At the DFT (r2SCAN) level, NiAl2 in I4/mcm shows an interband imaginary permittivity ε″ at 0.5 eV of 61, an interband imaginary permittivity ε″ at 0.75 eV of 42, an interband imaginary permittivity ε″ at 1 eV of 38, an interband imaginary permittivity ε″ at 1.25 eV of 26, an interband imaginary permittivity ε″ at 1.5 eV of 18 and an interband imaginary permittivity ε″ at 2 eV of 12.
At the r2SCAN+U level, NaCoRhF₆ in P312 shows an E_above_hull of 5 meV per atom and a density of 4.26 g/cc.
According to DFT (r2SCAN), Sr₂Ni₄SnSb₃ in P4̄m2 has a 3d-projected electron count per Ni site in the occupied bands of 9.0, a centre of gravity of the occupied Ni 3d states with respect to the Fermi energy of -1.75 eV, a 5s-projected electron count per Sn site in the occupied bands of 1.6, a centre of gravity of the occupied Sn 5s states with respect to the Fermi energy of -7.54 eV, a 5p-projected electron count per Sn site in the occupied bands of 3.1 and a centre of gravity of the occupied Sn 5p states with respect to the Fermi energy of -3.17 eV.
According to r2SCAN+rVV10 shifted to the HSE06 gap, Mg₂Ga₂SeS₄ in P3̄m1 has a calculated excess of the optical onset over the energy gap of 1.30 eV, a threshold energy for direct absorption of 10 per micrometer of 3.77 eV, an optical absorption coefficient for vertical transitions at a wavelength of 589 nm of 0.28 per μm and a theoretical maximum power conversion efficiency of a 0.5 μm thick solar cell from direct absorption of 11.5 %.
At the SevenNet-l3i5 (machine-learned potential) level, ordered Cs₀.₅K₀.₅BeBr₃ in Cm (biaxial ε∥ = +1.5%, (100) plane) shows a V/N of 36.1 Å³/atom.
According to DFT (r2SCAN), rutile SnO2 in P42/mnm (-3% uniaxial strain along [110]) has a length of lattice vector a of 4.687 Å, a lattice constant c of 3.249 Å, a density of 7.016 g/cc, an average nearest-neighbor distance of 2.030 Å, a shortest Sn–X distance (X in the first shell) of 2.006 Å and a largest Sn–ligand distance in the first coordination shell of 2.084 Å. In the lab, unstrained SnO2 (P42/mnm) shows a density of 6.95 g/cm³ (298 K). In the lab, unstrained SnO2 (tetragonal, P42/mnm) shows a = 4.737, c = 3.185 Å.
At the hybrid DFT (HSE06) level, ZrSe₂ in I4̄2d shows a calculated lowest direct bandgap of 2.697 eV. In experiments on ZrSe2 (P-3m1), the smallest direct gap is 1.61 eV.
According to DFT-PBEsol, CrSnO₂ in P6₃/mmc (biaxial ε∥ = -0.75%, (112̄0) plane) has a V/N of 13.0 Å³/atom.